Simulation summary

According to MACE-MPA-0 (machine-learned potential), tetragonal HfTiNbN3 (hafnium titanium niobium nitride) in I4mm has an elastic stiffness c44 of 74.14 GPa, a Poisson's ratio (Voigt–Reuss–Hill average) of 0.321, a longitudinal sound speed in the polycrystalline material of 6.728 km/s, a transverse sound velocity v_t of the polycrystalline aggregate of 3.458 km/s and a Debye temperature derived from elastic moduli of 520.2 K.
According to r2SCAN meta-GGA, tetragonal Ta2GeSi3 in P4mm has a density of states N(E) averaged over approximately E_F ± 0.2 eV of 0.257 states/eV per atom.
According to PBEsol+DMFT at 600 K, paramagnetic, beta-Mn2V2O7 in C2/m (double counting: following, kelvin: 600) has a DMFT band gap in the paramagnetic phase of 2.5 eV, a largest long-lived local moment along one axis in paramagnetic DMFT of 4.8 μ_B and a largest equal-time local moment along one axis in DMFT of 4.82 μ_B. In experiments on Mn2V2O7 (beta, monoclinic thortveitite-like, C2/m), the band gap is 1.75 eV (powder, UV-vis diffuse reflectance).
At the r2SCAN meta-GGA level, rhombohedral Hf3Ni2Be7 intermetallic in R-3m shows a total magnetic moment per atom of 0.16 μB/atom.
According to r2SCAN+rVV10, NiAs-type CrSe in P63/mmc has a FM stabilisation energy against the most favourable competing order of 18.5 meV per magnetic atom.
At the DFT (PBEsol) level, zinc-blende SiGe (-0.8% biaxial strain in the (001) plane) shows a low-frequency dielectric constant of 14.9.
According to WC, hcp La in P63/mmc (-2.25% biaxial strain in the (10-10) plane, other dimensions held) (remark: doubtful) has an average band velocity magnitude at E_F of 3.127 10⁵ m/s.
At the DFT-LDA level, a two-dimensional crystal of monoclinic InBr3 (indium bromide) in C2/m (2 layers) (remark: doubtful: it includes the strain energy of another functional's geometry) shows a cleavage energy E_cl of 0.21 J/m^2.
According to r2SCAN+rVV10, monoclinic TaSiI3Cl5 in Pm has a density of 3.94 g cm⁻³ and a cohesive energy of 3.55 eV/atom.
At the r2SCAN meta-GGA level, hexagonal Hf9Mo4Si (hafnium molybdenum silicide) in P63/mmc shows a cell volume per atom of 20.0 Å^3/atom.
At the r2SCAN meta-GGA level, orthorhombic Li3LuIn2Pb2 intermetallic in Pmmm shows a total magnetic moment per atom of 0.00 μB/atom.
At the r2SCAN meta-GGA level, B2 MgLa in Pm-3m (+2% uniaxial strain along [001], other dimensions held) shows a phonon-induced electrical resistivity parallel to the basal plane at 300 K of 65.79 μΩ·cm, a ρ_c (phonon-limited, 300 K) of 61.83 μΩ·cm, an EPC constant λ of 0.645 and an electron mean free path at 300 K of 2.805 nm.
According to r2SCAN+U, BaY2NiO5 in Immm has a density of 6.11 g cm⁻³ and an energy relative to competing phases of 9 meV atom⁻¹.
According to MACE-MPA-0 (machine-learned potential), Sr2PbO3 in Immm has an enthalpy of formation of -2.09 eV/atom.
At the DFT (PBEsol) level, La3Sc in Pm-3m shows a fully quasi-harmonic average linear thermal expansivity at 300 K using the PBEsol functional of 9.8 ppm/°C and a fraction of the positive thermal expansion canceled by negative-Grüneisen modes at 300 K (PBEsol) of 4 %.
According to r2SCAN meta-GGA, cubic Ag6HgO8 (silver mercury oxide) in Fm-3m has an enthalpy of formation of -0.14 eV/atom.